First-principles data

- Ba2Pt9Ag2Hg6 (R-3m), without spin polarization: DFT (r2SCAN) density 15.08 g/cm³, cohesive energy 3.71 eV/atom, states at Fermi level 0.31 per eV per atom
- K2Zr2O5 (C2/c): DFT (r2SCAN) magnetic moment 0.00 μB/atom
- Cs4MnS4 (P-1), compare: mixture: RPBE against the same mixture energy in RPBE above the mixture of its competing phases 49 meV per atom
- Pb3WO6 (P2_1/m): DFT (PBE) magnetic moment 0.00 μB/atom
- KSbCl4 (Cmc21): r2SCAN+rVV10 magnetic moment 0.00 μB/atom
- hexagonal titanium diboride, (0001) biaxial strain, ε = -1.5%: WC volume 8.3 Å³/atom [experiment: unstrained TiB2 (P6/mmm): volume 8.55 Å³/atom (diffraction)]
- LiScSe2 (I4_1/amd): r2SCAN+rVV10 lowest optical vibration at Γ 84 cm⁻¹, highest vibration at Γ, with the longitudinal shift 337 cm⁻¹
- TlRaLaF6 (I4mm): r2SCAN, of the electrons alone, at long wavelengths refractive index 1.606, birefringence 0.018
- yttrium niobate (I4_1/amd): hybrid DFT (HSE06) computed band gap 5.77 eV [experiment: YNbO4 (monoclinic fergusonite, C2/c): band gap 4.55 eV (powder, UV-vis diffuse reflectance)]
- rock-salt MnO (Fm-3m): r2SCAN+U volume 11.0 Å³/atom [experiment: volume 11.02 Å³/atom (diffraction)]
- wurtzite SiGe (P63mc), +1.2% biaxial strain in the (0001) plane: DFT (PBEsol) shear modulus (Hill average) 55.96 GPa, Young's modulus (Hill average) 134.3 GPa, elastic constant C11 156.4 GPa, elastic constant C12 38.10 GPa, elastic constant C13 24.49 GPa
- Cs3RbLi2In2F12 (R3m): rev-vdW-DF2 computed band gap 5.42 eV
- Ba2CrRuO6 (P6_3mc), transition: Curie: r2SCAN fit to orders, mean field mean-field Curie temperature by the fit to orders 1165 K
- MoSTe, sheet: DFT (PBEsol) (remark: doubtful) ionization potential 5.85 eV
- ZrTe (P-6m2): DFT (PBE) mean Fermi velocity 2.748 10⁵ m/s
- cubic zinc sulfide, uniaxially strained by +1% along [110]: PBEsol on HSE06 bands + SOC electron mobility at 300 K (mean over directions) 459.3 cm²/(V s), electron mobility at 300 K (along the stress) 468.8 cm²/(V s), electron mobility at 300 K (across the stress, on average) 454.6 cm²/(V s), hole mobility at 300 K (mean over directions) 49.56 cm²/(V s), hole mobility at 300 K (along the stress) 36.84 cm²/(V s), hole mobility at 300 K (across the stress, on average) 55.92 cm²/(V s) [experiment: unstrained ZnS (zincblende, F-43m): electron mobility 0.014 m²/(V s), or 140 cm²/(V s) (293 K); unstrained ZnS (β, zincblende, F-43m): hole mobility 10 cm²/(V s)]
- RuIrVO6 (P4_2nm): DFT (r2SCAN) density 7.85 g/cm³, cohesive energy 5.48 eV/atom, states at Fermi level 0.206 per eV per atom
- Co5Be2P (I4/mmm): DFT (r2SCAN) magnetic moment 0.73 μB/atom
- Mg2SnSSe2 (I4mm): DFT (r2SCAN) volume 22.3 Å³/atom
- W2RuPt (Pmm2): DFT (r2SCAN) (remark: without LO-TO splitting) highest zone-center phonon 198 cm-1
- TaWVRu (F-43m): DFT (r2SCAN) bulk modulus 269 GPa
- SrPdP (P-6m2): DFT (PBEsol) logarithmic mean energy of the phonons that couple 15.2 meV, London penetration depth without defects 48 nm, coherence length without defects 1175 nm, product of λ and the phonons' mean square energy 167 meV²
- osmium disulfide (P4_2/mnm): DFT (PBEsol) formation energy -0.28 eV/atom [experiment: OsS2 (Pa-3): formation enthalpy -147 kJ/mol]
- thortveitite-type indium disilicate: DFT (PBEsol) bulk modulus 162 GPa